Calculated properties

YNiSb (F-43m), at 3 GPa by PET-MAD-S 1.6 (machine-learned potential) → volume 20.5 A^3/atom [measured: YNiSb (F-43m) at ambient pressure: volume 20.96 Å³/atom (diffraction)]
rock-salt calcium monoselenide, (001) in-plane biaxial strain of -2% by DFT (PBEsol) → volume 24.4 A^3/atom
rhombohedral Rb₂UTiO₆ (R3m, rhombohedral) by r2SCANh → volume 13.8 A^3/atom
hexagonal CsHf₃SnSb₄ (P6/mmm, hexagonal) by r2SCAN+rVV10 → volume 30.3 A^3/atom
tetragonal CuZnO₂ (I4̄2d, tetragonal) by DFT (PBEsol) → volume 11.5 A^3/atom
rock-salt magnesium monosulfide (Fm3̄m, cubic) by PBE+D3 → volume 17.5 A^3/atom [measured: volume 17.61 Å³/atom (diffraction)]
orthorhombic Ra₂Ca₂Hg (Immm, orthorhombic) by r2SCAN+rVV10 → volume 46.2 A^3/atom
KVMoF6 (F-43m) by HSE06 hybrid DFT → volume 15.5 A^3/atom
monoclinic RbBaNiO₃ (P2₁/m, monoclinic) by HSE06 hybrid DFT → volume 18.8 A^3/atom
tetragonal Ti₃Rh (P4/mmm, tetragonal) by DFT (PBE) → volume 15.9 A^3/atom
hexagonal LaAg₂Al₃ (P6/mmm, hexagonal) by DFT (PBE) → volume 20.2 A^3/atom
V5Si3 (P63/mcm) by r2SCAN meta-GGA → volume 13.1 A^3/atom [measured: V5Si3 (I4/mcm): volume 13.21 Å³/atom (diffraction)]
ScInN2 (P-4m2), +2% biaxial strain in the (001) plane by PET-OMAD-S (machine-learned potential) → volume 15.0 A^3/atom
nickeline (nickel monoarsenide) (P6₃/mmc, hexagonal), at 15 GPa by DFT (PBEsol) → volume 12.8 A^3/atom [measured: NiAs (P63/mmc) at ambient pressure: volume 14.07 Å³/atom (diffraction)]
tetragonal yttrium diboride (YB₂) (I4/mmm, tetragonal) by DFT (PBE) → volume 15.6 A^3/atom [measured: YB2 (P6/mmm): volume 12.12 Å³/atom (diffraction)]
cubic Sc₂RuSi (Fm3̄m, cubic) by DFT (PBEsol) → volume 16.4 A^3/atom